Computed values

compound & symmetry & method & volume [Å³ per atom] & observed \\
\hline
tetragonal InZrHf & P4/nmm & GGA-PBEsol & 22.4 & - \\
orthorhombic GeSb$_2$Te$_4$ & Pbam & r²SCAN+rVV10 & 33.4 & - \\
rhombohedral AlCuO$_2$ & R$\bar{3}$m & GGA-PBEsol & 9.2 & volume = 10.04 Å³/atom (diffraction) \\
SrP2Se6 & P21 & r²SCAN & 29.9 & - \\
triclinic Fe$_2$As$_2$N$_3$Br$_3$ & P1 & rVV10 & 22.2 & - \\
tetragonal Ni$_4$NaH$_8$ & I$\bar{4}$m2 & r²SCAN & 8.2 & - \\
C18H13ClN2O & P-1 & r²SCAN+rVV10 & 10.1 & - \\
triclinic C$_{16}$H$_{14}$MnN$_3$O$_4$ & P$\bar{1}$ & r²SCAN+rVV10 & 9.8 & - \\
tetragonal WMo$_5$Nb$_4$Ta$_2$ & I4/mmm & r²SCAN+SOC & 16.7 & - \\
orthorhombic ScAsSe$_2$S & Pnma & r²SCAN+rVV10 & 23.9 & - \\
rhombohedral NiTi$_3$Sn$_2$P$_6$O$_{24}$ & R3 & r²SCAN+U & 13.0 & - \\
CaPtGe & Imm2 & SevenNet-0 (machine-learned potential) & 20.5 & CaPtGe (Pnma): volume = 19.59 Å³/atom (diffraction) \\
orthorhombic FeTaB & Pmma & r²SCAN & 11.0 & - \\
KAlSb & C2/m & r²SCAN & 33.0 & - \\
monoclinic Ta$_2$Se & C2/m & r²SCAN & 18.5 & Ta2Se (P4/nmm): volume = 18.67 Å³/atom (diffraction) \\
TlTe2S4 & C2 & r²SCAN+rVV10 & 29.0 & - \\